{"formula": "Hf6MnGa2", "sg": "P-62m", "xc": "r2SCAN", "remark": "metallic, and in good metals electrons carry most of the heat", "Pugh's ratio B/G": 1.90, "longitudinal speed of sound [km/s]": 3.96, "shear sound velocity [km/s]": 2.20, "v_m [km/s]": 2.45, "θ_D [K]": 271, "glass limit of κ_lat [W/mK]": 0.64}
{"formula": "Ta14WMo", "sg": "P4/mmm", "xc": "r2SCAN", "remark": "metallic, and in good metals electrons carry most of the heat", "Pugh's ratio B/G": 3.20, "longitudinal speed of sound [km/s]": 4.27, "shear sound velocity [km/s]": 2.01, "v_m [km/s]": 2.26, "θ_D [K]": 258, "glass limit of κ_lat [W/mK]": 0.68}
{"formula": "Ba2ZnGeO", "sg": "P21/m", "xc": "r2SCAN+rVV10", "Pugh's ratio B/G": 1.79, "longitudinal speed of sound [km/s]": 3.90, "shear sound velocity [km/s]": 2.21, "v_m [km/s]": 2.46, "θ_D [K]": 247, "glass limit of κ_lat [W/mK]": 0.53}
{"formula": "GaCr2Mo", "sg": "No. 40", "xc": "r2SCAN", "remark": "metallic, and in good metals electrons carry most of the heat", "Pugh's ratio B/G": 1.29, "longitudinal speed of sound [km/s]": 5.72, "shear sound velocity [km/s]": 3.53, "v_m [km/s]": 3.90, "θ_D [K]": 484, "glass limit of κ_lat [W/mK]": 1.2}
{"formula": "roubaultite (Cu2U3O8(CO3)2(OH)2·4H2O)", "xc": "r2SCAN+rVV10", "Pugh's ratio B/G": 1.96, "longitudinal speed of sound [km/s]": 4.09, "shear sound velocity [km/s]": 2.25, "v_m [km/s]": 2.51, "θ_D [K]": 335, "glass limit of κ_lat [W/mK]": 0.96}
{"formula": "PdEuGe", "sg": "No. 14", "xc": "r2SCAN", "remark": "metallic, and in good metals electrons carry most of the heat", "Pugh's ratio B/G": 2.36, "longitudinal speed of sound [km/s]": 3.24, "shear sound velocity [km/s]": 1.69, "v_m [km/s]": 1.89, "θ_D [K]": 201, "glass limit of κ_lat [W/mK]": 0.47}
{"formula": "AgPdC2O6", "sg": "No. 2", "xc": "r2SCAN", "Pugh's ratio B/G": 3.14, "longitudinal speed of sound [km/s]": 4.92, "shear sound velocity [km/s]": 2.33, "v_m [km/s]": 2.62, "θ_D [K]": 348, "glass limit of κ_lat [W/mK]": 1.1}
{"formula": "Zn9Mg2Sr", "sg": "No. 166", "xc": "r2SCAN", "remark": "metallic, and in good metals electrons carry most of the heat", "Pugh's ratio B/G": 1.81, "longitudinal speed of sound [km/s]": 4.55, "shear sound velocity [km/s]": 2.57, "v_m [km/s]": 2.85, "θ_D [K]": 330, "glass limit of κ_lat [W/mK]": 0.81}
{"formula": "InBi", "sg": "F-43m", "xc": "r2SCAN+rVV10", "Pugh's ratio B/G": 2.34, "longitudinal speed of sound [km/s]": 2.91, "shear sound velocity [km/s]": 1.52, "v_m [km/s]": 1.70, "θ_D [K]": 151, "glass limit of κ_lat [W/mK]": 0.29, "measured": "InBi (P4/nmm): Debye temperature 139.8 K (calorimetric, low-temperature specific heat)"}
{"formula": "Ga5Ti2Zr", "sg": "No. 139", "xc": "r2SCAN", "remark": "metallic, and in good metals electrons carry most of the heat", "Pugh's ratio B/G": 1.50, "longitudinal speed of sound [km/s]": 5.67, "shear sound velocity [km/s]": 3.37, "v_m [km/s]": 3.73, "θ_D [K]": 439, "glass limit of κ_lat [W/mK]": 1.1}
{"formula": "Na3MoO4F", "sg": "Pnma", "xc": "r2SCAN", "Pugh's ratio B/G": 1.75, "longitudinal speed of sound [km/s]": 4.69, "shear sound velocity [km/s]": 2.67, "v_m [km/s]": 2.97, "θ_D [K]": 360, "glass limit of κ_lat [W/mK]": 0.93}
{"formula": "La6CoRh2Pd", "sg": "R3", "xc": "r2SCAN", "remark": "metallic, and in good metals electrons carry most of the heat", "Pugh's ratio B/G": 3.17, "longitudinal speed of sound [km/s]": 2.95, "shear sound velocity [km/s]": 1.39, "v_m [km/s]": 1.56, "θ_D [K]": 151, "glass limit of κ_lat [W/mK]": 0.34}
{"formula": "In3Rh4Y", "sg": "No. 123", "xc": "r2SCAN", "remark": "metallic, and in good metals electrons carry most of the heat", "Pugh's ratio B/G": 2.57, "longitudinal speed of sound [km/s]": 4.79, "shear sound velocity [km/s]": 2.42, "v_m [km/s]": 2.72, "θ_D [K]": 314, "glass limit of κ_lat [W/mK]": 0.81}
{"formula": "La8SbP3Te4", "sg": "No. 166", "xc": "r2SCAN+rVV10", "remark": "metallic, and in good metals electrons carry most of the heat", "Pugh's ratio B/G": 1.80, "longitudinal speed of sound [km/s]": 4.34, "shear sound velocity [km/s]": 2.45, "v_m [km/s]": 2.73, "θ_D [K]": 257, "glass limit of κ_lat [W/mK]": 0.52}
{"formula": "Pd7Fe2", "sg": "No. 69", "xc": "r2SCAN", "remark": "metallic, and in good metals electrons carry most of the heat", "Pugh's ratio B/G": 2.97, "longitudinal speed of sound [km/s]": 4.89, "shear sound velocity [km/s]": 2.35, "v_m [km/s]": 2.65, "θ_D [K]": 323, "glass limit of κ_lat [W/mK]": 0.90}
{"formula": "Al2CuY2", "sg": "No. 12", "xc": "r2SCAN", "remark": "metallic, and in good metals electrons carry most of the heat", "Pugh's ratio B/G": 1.73, "longitudinal speed of sound [km/s]": 5.42, "shear sound velocity [km/s]": 3.10, "v_m [km/s]": 3.44, "θ_D [K]": 367, "glass limit of κ_lat [W/mK]": 0.83}
{"formula": "cesium tellurite (Cs2TeO3)", "sg": "No. 150", "xc": "r2SCAN+rVV10", "Pugh's ratio B/G": 2.93, "longitudinal speed of sound [km/s]": 2.71, "shear sound velocity [km/s]": 1.31, "v_m [km/s]": 1.47, "θ_D [K]": 149, "glass limit of κ_lat [W/mK]": 0.34}
{"formula": "Sc4CoPt3", "sg": "I4/mmm", "xc": "r2SCAN", "remark": "metallic, and in good metals electrons carry most of the heat", "Pugh's ratio B/G": 2.98, "longitudinal speed of sound [km/s]": 4.42, "shear sound velocity [km/s]": 2.13, "v_m [km/s]": 2.39, "θ_D [K]": 275, "glass limit of κ_lat [W/mK]": 0.72}
{"formula": "MnUSe3", "sg": "Cmcm", "xc": "r2SCAN", "Pugh's ratio B/G": 2.15, "longitudinal speed of sound [km/s]": 3.90, "shear sound velocity [km/s]": 2.09, "v_m [km/s]": 2.34, "θ_D [K]": 244, "glass limit of κ_lat [W/mK]": 0.55}
{"formula": "Sc3Sb2Se", "sg": "No. 71", "xc": "r2SCAN", "remark": "metallic, and in good metals electrons carry most of the heat", "Pugh's ratio B/G": 1.60, "longitudinal speed of sound [km/s]": 5.06, "shear sound velocity [km/s]": 2.95, "v_m [km/s]": 3.27, "θ_D [K]": 339, "glass limit of κ_lat [W/mK]": 0.74}
{"formula": "PtMgBa3O6", "sg": "No. 167", "xc": "r2SCAN", "Pugh's ratio B/G": 2.09, "longitudinal speed of sound [km/s]": 5.00, "shear sound velocity [km/s]": 2.70, "v_m [km/s]": 3.01, "θ_D [K]": 361, "glass limit of κ_lat [W/mK]": 0.94}
{"formula": "AlAuTi4N2", "sg": "No. 187", "xc": "r2SCAN", "remark": "metallic, and in good metals electrons carry most of the heat", "Pugh's ratio B/G": 1.67, "longitudinal speed of sound [km/s]": 6.76, "shear sound velocity [km/s]": 3.90, "v_m [km/s]": 4.33, "θ_D [K]": 546, "glass limit of κ_lat [W/mK]": 1.5}
{"formula": "BiAuCaBa", "sg": "No. 216", "xc": "r2SCAN+rVV10", "Pugh's ratio B/G": 3.62, "longitudinal speed of sound [km/s]": 2.66, "shear sound velocity [km/s]": 1.20, "v_m [km/s]": 1.35, "θ_D [K]": 127, "glass limit of κ_lat [W/mK]": 0.28}
{"formula": "GaZn4Ag3Ba2", "sg": "No. 115", "xc": "r2SCAN", "remark": "metallic, and in good metals electrons carry most of the heat", "Pugh's ratio B/G": 4.87, "longitudinal speed of sound [km/s]": 3.10, "shear sound velocity [km/s]": 1.25, "v_m [km/s]": 1.41, "θ_D [K]": 148, "glass limit of κ_lat [W/mK]": 0.38}